Computed values

## Y2ZnO4 in C2/m, (100) surface, ending in O over O and Y
DFT (r2SCAN) results
isotropic surface stress f (tensile positive): 1.9 N/m

## bilayer CoCl2O8
r2SCAN+rVV10 results
remark: this method failed a lab check: normal stiffness
normal interface stiffness (Knn): 45.1 GPa/nm

## Gd2MoO3(SeO3)3 in P-1, #2, T = 300 K
DFT (r2SCAN) results
median heat-carrier MFP: 42 nm
median vg of heat-carrying phonons: 2.6 km s⁻¹
median heat-carrier lifetime: 16 ps

## LiBS3 in Pnma, #62
r2SCAN + SOC results
valence-band spin-splitting energy: 0.00 meV
valence-band spin-splitting coefficient α: 0.00 eV Å
spin-splitting energy ΔE (CB): 0.00 meV
coefficient α of the linear-in-k spin splitting in the conduction band: 0.00 eV Å

## CsNaSeO4 in P63, #173
DFT (r2SCAN) results
electron effective mass in the ab plane: 0.56 m_e
electron effective mass along c: 0.57 m_e

## ScBrI2 in Cm
DFT-LDA results
lowest zone-center optical phonon frequency (negative if imaginary): 28.32 cm^-1

## RbCa2Nb3O10 in P4/mmm
DFT (r2SCAN) results
energy spacing of the two uppermost valence bands: 0.00 eV

## GaSb/In0.9375Al0.0625As0.4375Sb0.5625 on GaSb(001)
HSE06 + SOC results
conduction band offset Ec(second layer) − Ec(first layer): -0.536 eV
valence band offset Ev(first layer) − Ev(second layer): 0.0779 eV
computed band gap of the first layer: 0.589 eV
computed band gap of the second layer: 0.131 eV

## Sr3Sc2Li2O5Se2 in I4/mmm
DFT (r2SCAN) results
orientationally averaged effective hole mass (harmonic average): 0.858 m_e

## NpRu2Si2 in I4/mmm, #139
DFT (r2SCAN) results
maximum sphere-projected spin moment: 3.62 μB
observed: ordered moment = 1.5 μB (for Np)

## Pt2As in C2/m
DFT (r2SCAN) results
resistivity–mean free path product along the worst axis: 26.5 ×10⁻¹⁶ Ω m²

## Fe5Al4 in I4/mmm, #139
DFT (r2SCAN) results
ρ: 5.53 g cm⁻³
energy relative to competing phases: 71 meV per atom
energy of cohesion: 4.36 eV/atom
DOS(EF): 0.49 per eV per atom

## Fe2SnF6 in C2/m
DFT (PBEsol) results
net spin moment: 0.89 μ_B/atom

## KGd2CuS4 in Cmcm, #63
DFT (r2SCAN) results
V/N: 23.3 Å3/atom

## HfSe3 in P21/m, #11, Hf-site vacancy, defect formation energy minimized over growth conditions
r2SCAN+rVV10 with HSE06 band edges results
defect formation energy at the valence band maximum (q = -1): 3.39 eV
defect formation energy at the valence band maximum (q = -2): 3.96 eV
defect formation energy at the valence band maximum (q = -3): 5.25 eV

## massicot (PbO), Rb dopant on a Pb site
the study of a defect (r2SCAN+rVV10, against HSE06's band edges, with one trapped carrier's self-interaction removed) results
defect formation enthalpy at mid-gap EF under the growth conditions most favourable to the defect: 0.41 eV

## BaCuGaF6 in C2
DFT (r2SCAN) results
inverse volume compressibility: 47.9 GPa

## C22H14 in P21, #4, Si dopant on a C site, site 2a: 0.45 0.62 0.85
r2SCAN+rVV10 with HSE06 band edges results
number of unpaired electrons (q = 0): 0.00
number of unpaired electrons (q = -1): 1

## SrIn2P2 in R-3m, #166
DFT (PBEsol) results
lowest zone-center optical phonon frequency (negative if imaginary): 61.63 cm^-1

## CdZn4Se5 in R3m, #160, -1.5% isotropic strain within the (0001) plane
hybrid DFT (HSE06) results
computed Eg^dir: 1.865 eV
strain energy: 4.007 meV per atom
direction-averaged in-plane stress σip (positive for tension): -1.797 GPa
observed: Cd0.2Zn0.8Se (alloy, zincblende, F-43m): band gap = 2.37 eV (film, 300 K, spectroscopic ellipsometry)

## K5PaO5 in C2/m, #12
hybrid DFT (HSE06) results
computed band gap: 3.57 eV

## RhSnS in P21/c, #14, S-site vacancy
r2SCAN with HSE06 band edges results
remark: further charges may be stable
ε(0/2-) − Ev: 0.42 eV
Ec − ε(0/2-): 0.13 eV

## Fe6Ni5Pt in Cmmm, #65
r2SCAN + SOC results
spin magnetisation: 1.75 T

## SrLa2S2F4 in I4/mmm, #139, F on the S site, defect formation energy minimized over growth conditions
r2SCAN with HSE06 band edges results
remark: further charges may be stable
formation energy with the Fermi level at midgap: -0.63 eV